First-principles data

Experiment gives LaPO4 (P21/c) a bulk modulus of 125 GPa (single crystal, high-pressure single-crystal X-ray diffraction). We ran r²SCAN on LaPO4 (P6222) and found that its bulk modulus is 98 GPa.

We ran r2SCAN+rVV10 with HSE06 band edges on vanadium at the magnesium position in ordered Mg0.25Cd0.75S (P-43m) and found that its transition level ε(+/2+) measured from the VBM is 0.31 eV, its transition level ε(+/2+) measured down from the CBM is 2.38 eV, its transition level ε(0/+) measured from the VBM is 2.14 eV and its donor ionization energy (0/+) is 0.56 eV.

We ran r2SCAN+rVV10 on Ta2Se (P4/nmm) (at 600 K) and found that its frequency below which phonons contribute 50% of κL is 73 cm-1 and its frequency below which phonons contribute 90% of κL is 148 cm-1.

We ran r²SCAN on Ba3Pd8In (R3m) and found that its color coordinate L* is 78, its a* is 1, its CIELAB b* is 5 and its CIELAB chroma C* is 5.

We ran r2SCAN+rVV10 on LaY2Sb3 (P-3m1) and found that its imaginary part of the dielectric constant due to interband transitions at 0.5 eV is 0.90, its imaginary part of the dielectric constant due to interband transitions at 0.75 eV is 3.2, its imaginary part of the dielectric constant due to interband transitions at 1 eV is 12, its imaginary part of the dielectric constant due to interband transitions at 1.25 eV is 15, its imaginary part of the dielectric constant due to interband transitions at 1.5 eV is 13 and its imaginary part of the dielectric constant due to interband transitions at 2 eV is 11.

We ran HSE06 + SOC on BaCa2Sb2 (P-3m1) and found that its intrinsic electrical conductivity divided by the relaxation time at 900 K is 0.00042 ×10¹⁸ per Ω m s.

When CaPdAg3 (P21/m) is calculated with r²SCAN, the unscreened free-electron (Drude) plasma energy is 5.34 eV, the smallest principal value of unscreened ħω_p is 5.09 eV, the lowest-energy plasmon is 8.52 eV, the −ε′/ε″ (633 nm) is 1.2, the percentage of solar radiation absorbed by an opaque slab is 30 % and the luminous transmittance of a 10 nm thick film is 46 %.

When zinc-blende Si0.5Sn0.5 is calculated with r²SCAN (remark: without LO-TO splitting), the highest Γ-point phonon frequency is 349 cm-1.